## CdAu5 (No. 216)
r2SCAN results
near-Fermi-level density of states (DOS, window half-width ≈ 0.2 eV): 0.227 states/eV per atom

## Ca2N (dicalcium nitride) (No. 166), -0.75% isotropic strain within the (0001) plane
PBE+D3(BJ) results
near-Fermi-level density of states (DOS, window half-width ≈ 0.2 eV): 0.292 states/eV per atom
mean Fermi speed: 4.679 10⁵ m/s

## TiNbN2 (No. 123), -0.8% isotropic strain within the (001) plane
PBE results
near-Fermi-level density of states (DOS, window half-width ≈ 0.2 eV): 0.453 states/eV per atom
mean Fermi speed: 7.916 10⁵ m/s

## Mo2N (dimolybdenum nitride) (No. 136), with the lattice vectors of Ti2N
PBE results
near-Fermi-level density of states (DOS, window half-width ≈ 0.2 eV): 0.702 states/eV per atom

## ordered In0.5Ga0.5As0.5P1.5 (No. 156)
LAK results
near-Fermi-level density of states (DOS, window half-width ≈ 0.2 eV): 0.112 states/eV per atom

## ordered Hf0.5Ti0.5TaSi2 (No. 47), at 10 GPa
PBEsol results
near-Fermi-level density of states (DOS, window half-width ≈ 0.2 eV): 0.461 states/eV per atom

## HfZr2N3 (No. 139)
r2SCAN results
near-Fermi-level density of states (DOS, window half-width ≈ 0.2 eV): 0.296 states/eV per atom

## TaAs (P-62m)
MS2 results
near-Fermi-level density of states (DOS, window half-width ≈ 0.2 eV): 0.361 states/eV per atom

## NiGa (No. 221), with the lattice vectors of RuGa
LDA results
near-Fermi-level density of states (DOS, window half-width ≈ 0.2 eV): 0.531 states/eV per atom
mean Fermi speed: 6.193 10⁵ m/s
max. atomic spin moment ms: 0.000 μ_B

## CrB-type calcium monosilicide (No. 63), at 4 GPa
PBEsol results
near-Fermi-level density of states (DOS, window half-width ≈ 0.2 eV): 0.457 states/eV per atom
direction-averaged Drude plasma frequency: 3.095 eV
directionally averaged resistivity–mean free path product: 22.79 10⁻¹⁶ Ω m²

## ordered PtSe0.5Te0.5, two-dimensional (2D) nanosheet, bilayer, 180° twist, Se on top of Te
LDA results
near-Fermi-level density of states (DOS, window half-width ≈ 0.2 eV): 0.455 states/eV per atom

## TaWMoC2 (No. 160)
r2SCAN results
near-Fermi-level density of states (DOS, window half-width ≈ 0.2 eV): 0.481 states/eV per atom
direction-averaged Drude plasma frequency: 4.677 eV
ab-plane unscreened plasma frequency: 4.854 eV
Drude ħω_p (c-axis component): 4.301 eV
directionally averaged resistivity–mean free path product: 11.02 10⁻¹⁶ Ω m²
ρ0λ within the basal plane: 10.31 10⁻¹⁶ Ω m²

## C15 LaRh2 (No. 227)
PBE results
near-Fermi-level density of states (DOS, window half-width ≈ 0.2 eV): 0.532 states/eV per atom

## Nb3Ir (Pm-3n)
PBEsol results
near-Fermi-level density of states (DOS, window half-width ≈ 0.2 eV): 0.688 states/eV per atom

## Ti2ZrC3 (No. 164)
LDA results
near-Fermi-level density of states (DOS, window half-width ≈ 0.2 eV): 0.152 states/eV per atom

## Y2C (diyttrium carbide) (No. 166), -2% isotropic strain within the (0001) plane
PBE results
near-Fermi-level density of states (DOS, window half-width ≈ 0.2 eV): 0.859 states/eV per atom
mean Fermi speed: 2.349 10⁵ m/s
strain energy: 11.33 meV per atom
average in-plane stress (tensile positive): -3.920 GPa

## TiHfCN (No. 156)
LDA results
near-Fermi-level density of states (DOS, window half-width ≈ 0.2 eV): 0.394 states/eV per atom
mean Fermi speed: 4.052 10⁵ m/s

## rocksalt indium monotelluride, -1% isotropic strain within the (111) plane
vdW-DF-C09 results
near-Fermi-level density of states (DOS, window half-width ≈ 0.2 eV): 0.464 states/eV per atom
mean Fermi speed: 9.954 10⁵ m/s
average in-plane stress (tensile positive): -0.576 GPa

## W2CrN3 (No. 187)
PBE results
remark: not the ground state
near-Fermi-level density of states (DOS, window half-width ≈ 0.2 eV): 0.753 states/eV per atom
spin polarisation near the Fermi level: 42.71 %
max. atomic spin moment ms: 1.682 μ_B
direction-averaged Drude plasma frequency: 3.911 eV
ab-plane unscreened plasma frequency: 3.870 eV
directionally averaged resistivity–mean free path product: 10.33 10⁻¹⁶ Ω m²

## NiCu3 (No. 47)
RPBE results
near-Fermi-level density of states (DOS, window half-width ≈ 0.2 eV): 0.552 states/eV per atom
mean Fermi speed: 4.463 10⁵ m/s

## MoPt (Pmma), +0.75% biaxial strain in the (010) plane
PBE results
near-Fermi-level density of states (DOS, window half-width ≈ 0.2 eV): 0.754 states/eV per atom
mean Fermi speed: 3.708 10⁵ m/s
strain energy: 3.066 meV per atom
average in-plane stress (tensile positive): 4.197 GPa

## sudburyite (palladium antimonide) (No. 194)
PBE results
near-Fermi-level density of states (DOS, window half-width ≈ 0.2 eV): 0.476 states/eV per atom
mean Fermi speed: 7.649 10⁵ m/s

## (110) NbMo surface (No. 221), thickness t = 6.8 Å
RPBE results
near-Fermi-level density of states (DOS, window half-width ≈ 0.2 eV): 1.169 states/eV per atom

## Ta2TiC3 (No. 71), -1.5% isotropic strain within the (010) plane
WC results
near-Fermi-level density of states (DOS, window half-width ≈ 0.2 eV): 0.302 states/eV per atom

## RhO2 (P42/mnm)
vdW-DF-cx results
near-Fermi-level density of states (DOS, window half-width ≈ 0.2 eV): 0.620 states/eV per atom

## CoGa3 (No. 123), with the lattice vectors of CoAl3
vdW-DF-C09 results
near-Fermi-level density of states (DOS, window half-width ≈ 0.2 eV): 0.522 states/eV per atom
mean Fermi speed: 5.903 10⁵ m/s

## alpha-titanium
PW91 results
near-Fermi-level density of states (DOS, window half-width ≈ 0.2 eV): 1.060 states/eV per atom
mean Fermi speed: 2.759 10⁵ m/s

## WAlC2 (No. 156)
revTPSS results
near-Fermi-level density of states (DOS, window half-width ≈ 0.2 eV): 0.415 states/eV per atom
mean Fermi speed: 3.281 10⁵ m/s

## hcp yttrium (No. 194), -0.75% isotropic strain within the (11-20) plane
r2SCAN results
near-Fermi-level density of states (DOS, window half-width ≈ 0.2 eV): 1.830 states/eV per atom
mean Fermi speed: 2.857 10⁵ m/s
strain energy: 0.983 meV per atom
average in-plane stress (tensile positive): -0.626 GPa

## TiNbCAs (No. 123)
PBEsol results
near-Fermi-level density of states (DOS, window half-width ≈ 0.2 eV): 0.541 states/eV per atom
mean Fermi speed: 5.514 10⁵ m/s
GH: 108.6 GPa
VRH-averaged elastic modulus E: 274.6 GPa
second-order elastic constant C11: 352.1 GPa
second-order elastic constant C12: 174.6 GPa

## body-centered cubic tantalum metal, +1% biaxial strain in (001), no Poisson relaxation
PBE results
near-Fermi-level density of states (DOS, window half-width ≈ 0.2 eV): 1.330 states/eV per atom
mean Fermi speed: 5.990 10⁵ m/s
direction-averaged Drude plasma frequency: 8.873 eV
ab-plane unscreened plasma frequency: 8.836 eV
Drude ħω_p (c-axis component): 8.945 eV
directionally averaged resistivity–mean free path product: 4.233 10⁻¹⁶ Ω m²
measured: unstrained Ta (Im-3m): plasma energy 6.2 eV, plasma energy 7.2 eV (295 K, Drude fit)

## MgCu2-type ZrZn2
WC results
near-Fermi-level density of states (DOS, window half-width ≈ 0.2 eV): 1.233 states/eV per atom